formula	symmetry	case	functional	remark	result	experimental value
Pd3P2S8(0001)/BAs(111)B	-	-	r²SCAN+rVV10	-	work of interfacial separation 0.87 J/m²; minimum distance across the interface d_min 1.90 Å; interface dipole (ID) -0.24 eV	-
ordered Zr0.5Ti0.5Ir3	Fm-3m	-	TM	-	V/N 14.7 Å3/atom	-
Zr12AgZn3	P4/mmm	-	DFT (r2SCAN)	-	real permittivity ε′ at 633 nm -8.2; Im(ε) at 633 nm 26	-
Hf5Ru6Zn	Immm	-	DFT (r2SCAN)	-	intraband plasma frequency 4.28 eV; root mean square (RMS) electron velocity on the Fermi surface 5.42 ×10⁵ m/s; ρ·λ 15.6 ×10⁻¹⁶ Ω m²; minimum unscreened plasma frequency 3.93 eV; highest plasma frequency ω_p in any direction 4.84 eV; ρ × λ (best axis) 12.9 ×10⁻¹⁶ Ω m²	-
hexagonal-diamond Ge	P63/mmc	-	DFT (r2SCAN)	-	elastic tensor component C44 45.74 GPa; Poisson's ratio (Voigt–Reuss–Hill average) 0.195; speed of sound (longitudinal, polycrystalline) 5.227 km/s; transverse acoustic velocity v_T in polycrystalline form 3.216 km/s; θ_D from elastic constants 372.4 K	Ge (Fd-3m): Poisson's ratio = 0.28, longitudinal speed of sound = 5.41 km/s; Ge (cubic, Fd-3m): transverse speed of sound = 3.207 km/s (0 K); Ge (phase not stated): Debye temperature = 354 K (80 K, calorimetric)
Au13Ga5	Pm	-	DFT (r2SCAN)	-	mean Bader charge on gold atoms -0.26 e; mean Bader charge on gallium atoms 0.67 e	-
AsSe2	C2/m	-	r²SCAN + SOC	The undoped crystal's own electrons and holes change the coefficient by 10 μV/K or more up to 10¹⁹ per cm³ at 900 K, and the second set's often at heavier doping and lower temperature too. Those values hang on the gap, and on giving electrons and holes the same relaxation time. r2SCAN usually makes a gap too narrow. HSE06 gives these bands a gap of 1.08 eV	ratio of electrical conductivity to relaxation time along the highest-conductivity axis at 600 K without doping 0.015 ×10¹⁸ per Ω m s; ratio of electrical conductivity to relaxation time along the highest-conductivity axis at 900 K without doping 0.29 ×10¹⁸ per Ω m s; second-largest eigenvalue of the σ/τ tensor at zero doping and 600 K 0.0078 ×10¹⁸ per Ω m s; second-largest eigenvalue of the σ/τ tensor at zero doping and 900 K 0.15 ×10¹⁸ per Ω m s; intrinsic conductivity per relaxation time σ/τ at 600 K along the least conductive axis 0.0023 ×10¹⁸ per Ω m s; intrinsic conductivity per relaxation time σ/τ at 900 K along the least conductive axis 0.051 ×10¹⁸ per Ω m s	-
V2TiMoS8	Pmm2	neutral sulfur vacancy (Vac_S) (next to 2 Ti and 1 V), 24-atom cell	DFT (LDA)	-	DOS within ~0.4 eV of E_F 0.530 states/eV per atom; spin polarization near E_F 0.00 %; total spin magnetic moment of the cell 0.106 Bohr magnetons; largest local spin magnetic moment μ_spin 0.041 Bohr magnetons	-
hexagonal Laves phase GdRu2	-	-	PET-OMATPES (a learned potential that was trained on r²SCAN), at its own relaxed structure and not DFT's	-	V/N 17.9 Å3/atom	-
lead titanate (PbTiO3)	Amm2	-	WC	-	calculated bandgap 1.89 eV	-
Ba2Se2S	Cmc21	-	DFT (PBEsol)	-	ΔH_f -1.65 eV/atom	-
BaCoRhAs2	I-4m2	-	DFT (r2SCAN)	-	elastic modulus c11 137 GPa; elastic modulus c12 27.7 GPa; elastic modulus c13 55.4 GPa; elastic modulus c33 96.1 GPa; elastic modulus c44 36.0 GPa; elastic modulus c66 36.1 GPa	-
Sr2Zr7O16	R-3	at 300 K	DFT (r2SCAN)	-	median mean free path of heat-carrying phonons 39 nm; median phonon group velocity (heat-carrying modes) 3.8 km/s; κ-weighted median phonon relaxation time 9.4 ps	-
AuCu3-type UIn3	-	-	DFT (r2SCAN)	-	EFG V_zz (U) 0.00 ×10²¹ V/m²; EFG V_zz (In) 14.4 ×10²¹ V/m²; η of the EFG at In 0.00; size of the In NMR quadrupolar coupling C_Q 270 MHz; highest-frequency In NQR line 45.0 MHz	-
Fr2BeTe2	Ibam	-	r²SCAN + SOC	-	spin splitting of the valence band 0.00 meV; valence-band spin-splitting coefficient α 0.00 eV Å; spin splitting Δ_CB 0.00 meV; spin-splitting strength α in the conduction band 0.00 eV Å	-
PbMn(SO4)2	P43212	-	r²SCAN+U	-	V/N 13.2 Å3/atom	volume = 13.06 Å³/atom (diffraction)
GaPOSe3	P1	-	DFT (r2SCAN)	signs depend on the cell's orientation	piezoelectric modulus d31 4.5 pC/N; piezoelectric modulus d32 -1.4 pC/N; piezoelectric modulus d33 -3.5 pC/N; piezoelectric modulus d34 -2.3 pC/N; piezoelectric modulus d35 3.6 pC/N; piezoelectric modulus d36 9.1 pC/N	-
GdOs2CP	Cmcm	-	DFT (r2SCAN)	-	ΔH_f -0.56 eV/atom	-
titanium trisulfide (TiS3)	P21/m	chlorine on the sulfur site (Cl_S), site 2e at 0.74 0.25 0.45, in the growth that favours it most	r²SCAN+rVV10 with HSE06 band edges	further charges may be stable	formation energy (charge +1, Fermi level at VBM) 0.01 eV; formation energy (charge 0, Fermi level at VBM) 1.01 eV	-
C7H8ClNO2	P21/c	-	r²SCAN+rVV10	-	calculated bandgap 3.66 eV	-
KRh(SO4)2	C2/m	-	r²SCAN shifted to the HSE06 gap	-	RI (long-wavelength limit) 1.75; electronic part of the relative permittivity (ε_el) 3.08; 589 nm refractive index 1.79; Δn(λ → ∞) 0.034; double refraction for 589 nm light 0.044; Abbe number 30	-
Zn2SnSe4	I-4	samarium on the zinc site (Sm_Zn), site 2a at 0 0 0	r²SCAN+rVV10 with HSE06 band edges	-	number of unpaired non-4f electrons (q = +1) 0.00; number of unpaired non-4f electrons (q = 0) 1; number of unpaired non-4f electrons (q = -1) 0.00	-
Cu3Au-type NbIr3	-	-	DFT (r2SCAN)	-	V/N 14.8 Å3/atom	volume = 14.75 Å³/atom (diffraction)
NaLiCeCl6	P-31c	-	r²SCAN+rVV10 shifted to the HSE06 gap	-	direct absorption onset at α = 1 μm⁻¹ 3.33 eV; calculated blueshift of the absorption onset from the bandgap 0.15 eV; direct absorption onset at α = 10 μm⁻¹ 3.38 eV; direct absorption coefficient at 589 nm 0.00 per μm; ideal PCE at 0.5 μm absorber thickness (direct transitions only) 2.3 %	-
MgNiPt2O6	Cmmm	-	r²SCAN+U	-	shear modulus G 80.5 GPa; Young modulus 215 GPa; negative ratio of transverse to axial strain 0.34; D_calc 8.93 g/cc; K 217 GPa; elastic anisotropy (universal index) 1.3	-
PrCoGe	P4/nmm	-	DFT (r2SCAN)	-	maximum atomic-sphere spin moment excluding 4f moments 1.51 Bohr magnetons	-
Pd2Si(10-10)/Ag2GeS3(100)	-	-	r²SCAN+rVV10	this method failed a lab check: work of separation	work of interfacial separation 1.11 J/m²	-
Cu2CdGeSeS3	Cm	holes	r²SCAN + SOC	The undoped crystal's own electrons and holes change the coefficient by 10 μV/K or more up to 10¹⁸ per cm³ at 600 K and up to 10¹⁹ at 900 K, and the second set's often at heavier doping and lower temperature too. Those values, of which some even have their sign reversed, hang on the gap, and on giving electrons and holes the same relaxation time. r2SCAN usually makes a gap too narrow. HSE06 gives these bands a gap of 1.40 eV	thermoelectric power (TEP) at 600 K with doping of 1e+18 per cubic centimetre 648 uV/K; thermoelectric power (TEP) at 600 K with doping of 1e+19 per cubic centimetre 505 uV/K; thermoelectric power (TEP) at 600 K with doping of 1e+20 per cubic centimetre 311 uV/K; thermoelectric power (TEP) at 600 K with doping of 1e+21 per cubic centimetre 139 uV/K	-
hexagonal C(0001)/RbBr(100)	-	-	r²SCAN+rVV10	this method failed a lab check: work of separation	work of interfacial separation 0.24 J/m²	-
amorphous B0.565C0.435:H (15 at.% H, mass density 2.484 g cm⁻³)	-	-	r²SCAN+rVV10	a learned potential made the glass; the glass is under strong stress	harmonic c_V at 100 K 0.143 J/(g K); harmonic c_V at 150 K 0.338 J/(g K); harmonic c_V at 200 K 0.564 J/(g K); harmonic c_V at 250 K 0.791 J/(g K); harmonic c_V at room temperature 1.00 J/(g K); harmonic c_V at 400 K 1.36 J/(g K)	-
SrIn2SnO6	R3	-	r²SCAN shifted to the HSE06 gap	-	refractive index at 589 nm (E ⊥ c) 2.02; refractive index n_c at 589 nm 1.98	-
MnPt2Ag	P4/mmm	neutral platinum-on-silver antisite (Pt_Ag), 32-atom cell, from the pure elements	r²SCAN+rVV10	doubtful: it includes the strain energy of another functional's geometry	formation energy 0.01 eV	-